[r2SCAN] CaPt12B6 (space group R-3m): formation enthalpy = -0.31 eV per atom
[derived from HSE06, and from the study of doping limits (r²SCAN+rVV10, against HSE06's band edges)] β′-As2Te3: energy difference between the n-type and p-type doping limits = 0.42 eV
[r²SCAN+rVV10] C3H14N2O11S2U (space group P2/c): principal component of the electric field gradient at the nitrogen site = 1.99 ×10²¹ V/m², asymmetry parameter of the electric field gradient at N = 0.33, magnitude of the N quadrupole coupling constant = 0.982 MHz, highest pure quadrupole resonance frequency of nitrogen = 0.818 MHz, principal component of the electric field gradient at the uranium site = 103 ×10²¹ V/m², asymmetry parameter of the electric field gradient at U = 0.01
[r²SCAN+rVV10] barium tin iodide (Ba4SnI4) (space group C2/m): ΔE_hull = 18 meV/atom, cohesive energy of the solid = 3.67 eV per atom, ρ_calc = 4.45 g cm⁻³, ΔHf (incl. SOC) = -1.638 eV per atom
[r2SCAN] sodium tungsten oxide (Na2W2O7) (space group Cmce): magnetization M = 0.00 Bohr magnetons per atom
[r2SCAN] gadolinium magnesium rhodium oxide (Gd2MgRhO6) (space group P2_1/c): ρ × λ (worst axis) = 450 ×10⁻¹⁶ Ω m², transport spin polarization Pt = 100 %
[r2SCAN] HfGeO4 (space group Pmmm): hole effective mass mh* harmonically averaged over directions = 2.092 m_e
[r²SCAN+rVV10] InN (0001)A/Cs2O (0001) stack: work of separation per unit area = 0.555 J m-2, minimum interfacial distance = 3.34 angstrom, dipole-induced potential shift at the interface = 2.66 eV
[r²SCAN+rVV10] Rb2AgMnS4 (space group Fddd): principal component of the electric field gradient at the rubidium site = 4.84 ×10²¹ V/m², asymmetry parameter of the electric field gradient at Rb = 0.82, magnitude of the Rb quadrupole coupling constant = 15.6 MHz, highest pure quadrupole resonance frequency of rubidium = 8.64 MHz, principal component of the electric field gradient at the silver site = -4.85 ×10²¹ V/m², asymmetry parameter of the electric field gradient at Ag = 0.03
[SevenNet-0 (machine-learned potential)] corundum-type Mg4O9Ta2, +3% (11-20) biaxial strain: ΔE vs. the undeformed cell = 15.38 meV/atom, average in-plane stress (σxx + σyy)/2 (tensile > 0) = 7.102 GPa
[HSE06] ordered Zr0.125Ti0.875N (space group Fm-3m): computed band gap = 0.00 eV
[r²SCAN+rVV10] rubidium plutonium telluride (RbPuTe2) (space group R-3m): m(Pu) = 4.97 Bohr magnetons, m(Te) = -0.08 Bohr magnetons
[r2SCAN] Ba-Pd-In compound Ba4PdIn (space group P2_1/m): ωp = 1.87 eV, RMS Fermi velocity = 2.43 ×10⁵ m/s, ρ0 × λ = 36.8 ×10⁻¹⁶ Ω m², smallest intraband plasma frequency = 1.67 eV, highest plasma frequency ωp in any direction = 2.07 eV, ρλ product along the best axis = 29.7 ×10⁻¹⁶ Ω m²
[r2SCAN] MgNi3Zn4 (space group P4/mmm): ρ × λ (worst axis) = 11.6 ×10⁻¹⁶ Ω m²
[r2SCAN] YAgSe2 (space group R-3m): atomic volume = 24.1 Å³ per atom
[LDA (VWN)] TiP-type AsZr, pressure: 5 GPa: computed band gap = 0.00 eV [measured: AsZr (P63/mmc) at ambient pressure: band gap = 0 eV (metallic, no gap)]
[r2SCAN] As2CNTi4 (space group P-3m1): imaginary part of the interband dielectric function at 0.5 eV = 49, imaginary part of the interband dielectric function at 0.75 eV = 37, imaginary part of the interband dielectric function at 1 eV = 31, imaginary part of the interband dielectric function at 1.25 eV = 27, imaginary part of the interband dielectric function at 1.5 eV = 23, imaginary part of the interband dielectric function at 2 eV = 20
[r2SCAN] Y-Sc-Ni compound YSc2Ni9 (space group R-3m): d ln μ/d ln V of the magnetic moment μ = 2.24, bulk modulus (K) = 161 GPa
[LDA] strontium aluminum iron oxide (Sr2AlFeO6) (space group Fm-3m) (remark: not the ground state): magnetization M = 0.30 Bohr magnetons per atom
[r2SCAN] Ba-Zn-Ga compound Ba3Zn8Ga3 (space group C2/m): shortest Zn–Zn distance = 2.55 angstrom, Zn–Ga nearest-neighbor distance = 2.58 angstrom, Ba–Ga nearest-neighbor distance = 3.36 angstrom, Ba–Zn nearest-neighbor distance = 3.37 angstrom
[PBEsol] YbCeSe3 (space group Cmcm), (110) surface, 11.4 Å film: mean nearest-neighbour (NN) spacing = 2.774 angstrom, film thickness (nucleus to nucleus) = 10.24 angstrom, minimum distance between any two atoms = 2.734 angstrom
[r2SCAN] lanthanum magnesium germanide (LaMg3Ge2) (space group C2/m): La 5d orbital occupancy per atom = 2.4, mean energy of the filled lanthanum 5d states measured from the Fermi level = -2.22 eV, La 4f orbital occupancy per atom = 0.2, mean energy of the filled lanthanum 4f states measured from the Fermi level = -1.66 eV, Ge 4s orbital occupancy per atom = 1.6, mean energy of the filled germanium 4s states measured from the Fermi level = -8.86 eV
[r²SCAN+rVV10] Cs-In-Bi compound Cs3InBi2 (space group Ibam): computed band gap = 0.48 eV
[HSE06] strontium copper oxide (Sr2Cu3O5) (space group Cmmm): computed band gap = 0.00 eV
[r2SCAN] La-Co compound La7Co3 (space group P6_3mc): atomic volume = 27.2 Å³ per atom
[r²SCAN with HSE06 band edges] LaP6Si2 (space group Cmc2_1), H interstitial defect, in the growth regime where the defect forms most readily: ΔHf (EF = E_VBM + Eg/2) = 1.18 eV
[r²SCAN+rVV10] thallium neodymium actinium telluride (Tl3Nd2AcTe6) (space group C2/m): barycentre of the filled part of the Ac 5f band referenced to the valence band edge Ev = -3.25 eV, Te 5s orbital occupancy per atom = 1.7, barycentre of the filled part of the Te 5s band referenced to the valence band edge Ev = -10.79 eV, Te 5p orbital occupancy per atom = 4.5, barycentre of the filled part of the Te 5p band referenced to the valence band edge Ev = -2.30 eV
[r2SCAN] Ca-Zn-Al compound Ca2ZnAl7 (space group P4mm): Zn–Al nearest-neighbor distance = 2.46 angstrom, shortest Al–Al distance = 2.55 angstrom, Ca–Al nearest-neighbor distance = 3.24 angstrom
[HSE06 + spin-orbit coupling] potassium copper zirconium sulfide (KCuZrS3) (space group Cmcm): intrinsic Seebeck coefficient along the a axis at 900 K = -109 uV/K, undoped thermopower at 900 K with ∇T along c = 826 uV/K
[r²SCAN+rVV10] sodium vanadium selenide (Na3VSe4) (space group P-43m): formation enthalpy = -0.97 eV per atom
[r²SCAN with hybrid band edges] amorphous Zn0.9Hf0.1O1.1/4H-SiC gate stack (remark: a learned potential made the glass; this method failed a lab check: barrier for electrons): conduction band step from 4H-SiC to Zn0.9Hf0.1O1.1 = -1.536 eV
[r2SCAN] Ag-Ga compound Ag4Ga (space group Fdd2): Ag 4d orbital occupancy per atom = 9.8, mean energy of the filled silver 4d states measured from the Fermi level = -4.94 eV, Ga 4s orbital occupancy per atom = 1.5, mean energy of the filled gallium 4s states measured from the Fermi level = -6.31 eV, Ga 4p orbital occupancy per atom = 2.6, mean energy of the filled gallium 4p states measured from the Fermi level = -3.20 eV